crystal	space group	system	functional	remark	result	lab value
Y3Bi2As	I4/mmm, No. 139	-	r2SCAN+rVV10	-	permittivity at 633 nm (ε1) 9.2; permittivity at 633 nm (ε2) 12	-
CsWBr6	R-3m	+1.5% biaxial strain in the (0001) plane	r2SCAN+SOC	-	volume 36.0 Å³/atom	-
Fe4Rh	C2/m, No. 12	-	DFT-r2SCAN	-	width of hyperbolic range 0.00 eV; mean interband ε2 from 800 to 2500 nm 39	-
Pmc21 ScAlN2 (100) [wurtzite (11-20)] deposited on Cmc21 BaZnF4 (110), fit 2	-	-	r2SCAN+rVV10	-	work of separation 2.05 J/m²; shortest distance across 1.77 Å; interface dipole 1.31 eV	-
Zr3NiRhPdAl3 (11-21)	P-6, No. 174	outermost layer NiAl, subsurface Zr	DFT-r2SCAN	-	work function 4.29 eV	-
Gd2Si2O7	P-1	-	r2SCAN shifted to the HSE06 gap	-	refractive index at long wavelengths 1.77; electronic permittivity 3.12; refractive index at 589 nm 1.78; birefringence at long wavelengths 0.027; birefringence at 589 nm 0.027; Abbe number 71	-
amorphous Co72B28	-	-	DFT-r2SCAN	a learned potential made the glass	density 8.16 g/cm³	-
Pb2Ti3O8	C2/m	-	DFT-HSE06	-	calculated band gap 2.81 eV	-
YTi2In4	I4/mmm, No. 139	-	DFT-r2SCAN	-	net magnetic moment 0.00 μB/atom	-
Ca3Ni7C2	R-3m, No. 166	-	DFT-r2SCAN	-	mean Bader charge (Ca) 1.27 e; mean Bader charge (Ni) -0.26 e; mean Bader charge (C) -1.00 e	-
LiCr3O8	C2/m, No. 12	-	r2SCAN+U	-	Curie Weiss temperature 6.4 K	-
TiIrBi	F-43m, No. 216	-	DFT-r2SCAN	-	mean Bader basin volume (Ti) 11.4 Å³; mean Bader basin volume (Ir) 25.6 Å³; mean Bader basin volume (Bi) 24.6 Å³	-
CePaN2Te	I4mm, No. 107	-	DFT-r2SCAN	-	other spins edge below the valence band top 1.31 eV; other spins edge above the conduction band bottom 0.10 eV	-
In2UBr6	P21/c, No. 14	-	r2SCAN+U	-	site moments (U) 1.97 μB	-
In4P3Sb	P1, No. 1	neutral antisite Sb on the P sublattice (SbP) (site 1 of 3), 32-atom supercell	DFT-r2SCAN	-	mean outward shift of the defect site's first shell of neighbours 0.194 Å; largest shift of a host atom 0.201 Å	-
Ba4Mn2O7	Cmce, No. 64	-	r2SCAN+U	-	rms displacement at 298 K (Ba, a) 0.075 Å; rms displacement at 298 K (Ba, b) 0.083 Å; rms displacement at 298 K (Ba, c) 0.081 Å; rms displacement at 298 K (Mn, a) 0.067 Å; rms displacement at 298 K (Mn, b) 0.066 Å; rms displacement at 298 K (Mn, c) 0.066 Å	-
orthorhombic distrontium silicide	Pnma, No. 62	at a temperature of 300 K	DFT-r2SCAN	-	frequency below which heat is carried in 100 nm grains (50%) 50 cm-1; frequency below which heat is carried in 100 nm grains (90%) 129 cm-1	-
Li2AgBiS4	I-42m, No. 121	-	DFT-r2SCAN	-	hole mass (harmonic mean over directions) 0.668 m_e	-
Bi3V16O32	P1, No. 1	-	r2SCAN+U	-	other spins edge below the valence band top 1.63 eV; other spins edge above the conduction band bottom 0.16 eV	-
NbO2I	Pnma	sheet, 1 layer	r2SCAN+D3(BJ)	-	cleavage energy 0.26 J/m2	-
NaAlO2	P41212	(001) surface	r2SCAN+rVV10	-	surface energy 1.76 J/m2	-
sphalerite-type cadmium(II) telluride	-	under 4 GPa	GLLB-SC	-	calculated smallest direct gap 1.653 eV	CdTe (F-43m) at ambient pressure: band gap 1.44 eV
YAgMo2O8 (silver yttrium double molybdate)	I-4m2, No. 119	-	DFT-HSE06	-	calculated least direct gap 3.27 eV; calculated band gap with spin-orbit coupling 3.23 eV	-
Ca2Ti3O8	C2/m	La on Ca's site, in the growth that favours it most	r2SCAN with HSE06 band edges	further charges may be stable	formation energy with Fermi level at valence band top (charge +1) -3.60 eV	-
C6H6Cl2KNO3S	P21/c	-	r2SCAN+rVV10	-	calculated least direct gap 3.46 eV	-
Li2CaGeO4 (lithium calcium germanate)	I-42m, No. 121	(001) facet, outermost layer half a layer of Li, subsurface 2 O	DFT-r2SCAN	-	empty surface states below conduction bottom 0.66 eV; tensile surface stress averaged over directions 1.1 N/m	-
MgRh4	I4/m	(101) surface, ending in Mg over Rh	DFT-r2SCAN	-	work function 3.65 eV	-
amorphous Al40O60	-	Ba at the Al position (BaAl), averaged over sites	DFT-r2SCAN	the same calculation in HSE06 failed its lab check; a learned potential made the glass	transition level above valence band (0/-1) 0.39 eV	-
Sc3IrGa3Ge2	P-62m, No. 189	-	DFT-r2SCAN	-	mean Bader charge (Sc) 1.54 e; mean Bader charge (Ir) -1.83 e; mean Bader charge (Ga) 0.10 e; mean Bader charge (Ge) -1.55 e	-
Zr4MoGa3	I4/mcm, No. 140	under 8 GPa	DFT-r2SCAN	-	lattice constant a 10.49 Å; lattice constant c 5.162 Å; density 7.840 g/cm³; mean distance to the nearest neighbour 2.706 Å; shortest distance from Ga to its first shell of neighbours 2.581 Å; longest distance from Ga to its first shell of neighbours 2.983 Å	-
Co3Al	P4/mmm	-	DFT-r2SCAN	-	magnetisation μ0M in r2SCAN 1.27 T	-
α-stannous sulfide (100)	Pnma, No. 62	-	r2SCAN+rVV10	-	surface ionization energy 4.61 eV	surface ionisation energy 4.71 eV (single crystal, (100) face, XPS valence band edge and secondary electron cutoff)